First-principles data

compound, space group, system, functional, remark, result, lab value
Fe2ZrIn, Pmma, -, r²SCAN, -, largest spin moment within a sphere 2.55 μB; best other order less best altermagnet -283 meV per magnetic atom, -
PbTi3O7, "P2_1/m, monoclinic", O self-interstitial (O_i), r2SCAN with HSE06 band edges, further charges may be stable, zero phonon line (electron capture at charge 0) 1.69 eV; relaxation energy (electron capture at charge 0) 0.96 eV; mean phonon energy (electron capture at charge 0) 55 meV; lower bound on the Huang Rhys factor (electron capture at charge 0) 17.5; classical barrier to nonradiative capture (electron capture at charge 0) 0.14 eV; emission peak if radiative (electron capture at charge 0) 0.73 eV, -
RuB, P-6m2, -, r²SCAN, -, highest mode slope 2.9 cm-1/GPa; highest mode Gruneisen parameter 1.70; least Gruneisen parameter of modes from 50 cm-1 1.7; bulk modulus 322 GPa, bulk modulus = 261 GPa (powder)
Sr2CdP2, "Cmc2_1, orthorhombic", -, PBEsol, -, lowest optical phonon at the zone centre (negative if imaginary) 74.96 cm⁻¹, -